Au5Co (Cmmm, orthorhombic) by PBEsol -> calculated bandgap energy 0.00 eV
Ag6MnF12 (R-3, rhombohedral) by r²SCAN+U -> occupation n_4d per Ag atom 9.7, occupied Ag 4d band center relative to the Fermi level -1.77 eV, occupation n_3d per Mn atom 4.6, occupied Mn 3d band center relative to the Fermi level -5.60 eV, occupation n_2p per F atom 5.6, occupied F 2p band center relative to the Fermi level -4.42 eV
Ca3Zn8In (R3m) by r2SCAN -> interband ε2 at 3 eV 5.7, interband ε2 at 5 eV 3.9
Sr6RhIr (C2/m) by r²SCAN+rVV10 -> real permittivity ε′ at 633 nm -3.6, imaginary dielectric function ε2(633 nm) 11
LaCu3O4 (Pm-3n, cubic) by r²SCAN+U -> principal component of the electric field gradient at the lanthanum site 0.00 ×10²¹ V/m², principal component of the electric field gradient at the copper site 3.56 ×10²¹ V/m², EFG asymmetry (Cu) 0.00, magnitude of CQ(Cu) 18.9 MHz, highest Cu NQR frequency 9.47 MHz, principal component of the electric field gradient at the oxygen site -8.11 ×10²¹ V/m²
C12H14I2N2O8 (P-1, triclinic) by r²SCAN+rVV10 -> average C Bader charge 0.21 e, average H Bader charge 0.14 e, average O Bader charge -1.06 e, average N Bader charge -1.34 e, average I Bader charge 3.33 e
NbS (P-6m2) by SOGGA -> average volume per atom 15.0 Å3/atom; vs measured: volume 15.55 Å³/atom (diffraction)
Pt2Sc2O7 (Fd-3m, cubic) by r²SCAN, at 300 K with vibrations -> mean atomic volume at T = 300 K (r²SCAN, lattice vibrations included) 11.01 Å3/atom